Simulation summary

crystal  space group  case  method  remark  result  lab value
orthorhombic MnIrZn$_{4}$  Immm  -  DFT (r2SCAN)  not the ground state  density of states within about 0.2 eV of the Fermi energy 0.159 states/eV per atom; spin polarization near the Fermi level 45.89 %; Hill-averaged shear modulus G$_{H}$ 77.85 GPa; VRH-averaged elastic modulus E 198.6 GPa; largest local magnetic moment (spin contribution) 4.019 μ_B; VRH Poisson's ratio 0.275  -
NaP3O8  C2/m  -  hybrid DFT (HSE06)  -  theoretical band gap 6.66 eV  -
InGa3Sb2As2  P21  -  hybrid DFT (HSE06)  -  theoretical direct band gap 0.82 eV; theoretical E$_{gap}$ with SO coupling 0.67 eV  -
triclinic C$_{14}$H$_{9}$F$_{3}$N$_{4}$O  P-1  -  r²SCAN+rVV10  -  minimum H–N interatomic distance 1.04 angstrom; minimum C–H interatomic distance 1.08 angstrom; minimum C–O interatomic distance 1.25 angstrom; minimum C–N interatomic distance 1.30 angstrom; nearest-neighbour spacing d(N–N) 1.33 angstrom; minimum C–F interatomic distance 1.34 angstrom  -
melt-quenched amorphous Ge$_{3}$PSe$_{2}$S$_{4}$  -  -  r²SCAN+rVV10  a learned potential made the glass  density 3.32 g/cm³  -
Sr5PtAg2  C2/c  -  DFT (PBEsol)  -  density of states within about 0.4 eV of the Fermi energy 0.584 states/eV per atom  -
cubic Ba$_{2}$LaCoO$_{6}$  Fm-3m  +2% biaxial strain in the (001) plane, other dimensions held  PBEsol+DMFT  -  largest screened d-shell local moment in the paramagnetic phase 1.977 μ_B; instantaneous d-shell moment (maximum over sites) 2.333 μ_B  -
monoclinic La$_{2}$IrO$_{6}$  P2$_{1}$/c  -  DFT (r2SCAN)  -  net magnetic moment μ 0.00 μB/atom  -
tetragonal CoTi$_{3}$Cu$_{4}$  P4mm  -  PBEsol+SOC  -  density of states within about 0.2 eV of the Fermi energy 1.058 states/eV per atom  -
NbWONI4  P1  -  G0W0@r²SCAN (with r²SCAN's spin-orbit coupling added)  -  smallest direct bandgap in single-shot GW (G₀W₀) with spin–orbit effects 2.44 eV; theoretical offset of the smallest direct gap above the band gap in G0W0 with SOC 0.17 eV  -
monoclinic ordered SnTe$_{0.5}$S$_{1.5}$  C2/m  -  r²SCAN+rVV10  -  volume 25.7 Å3/atom  -
beta-cristobalite silica  I-42d  -2% uniaxial strain along [110]  non-SCC DFTB (tight binding)  -  volume 13.8 Å3/atom  unstrained SiO2 (P3121): volume = 12.62 Å³/atom (diffraction)